First-principles data

VNbCN (P3m1) | PBEsol (remark: without LO-TO splitting) | highest zone-center phonon frequency 739 cm⁻¹
cubic Ir2Sb (Fm-3m) | MACE-MPA-0 (machine-learned potential) (remark: without LO-TO splitting) | highest zone-center phonon frequency 202 cm⁻¹
beta-sodium gallate | r2SCAN (remark: without LO-TO splitting) | highest zone-center phonon frequency 755 cm⁻¹
tetragonal lead titanate (PbTiO3) (P4mm), +2.25% biaxial strain in the (001) plane, other dimensions held | PBEsol (remark: without LO-TO splitting) | highest zone-center phonon frequency 661 cm⁻¹ [observed: unstrained PbTiO3 (tetragonal perovskite, P4mm): highest zone-centre phonon 626.8 cm⁻¹ (ceramic, 300 K, unpolarised Raman)]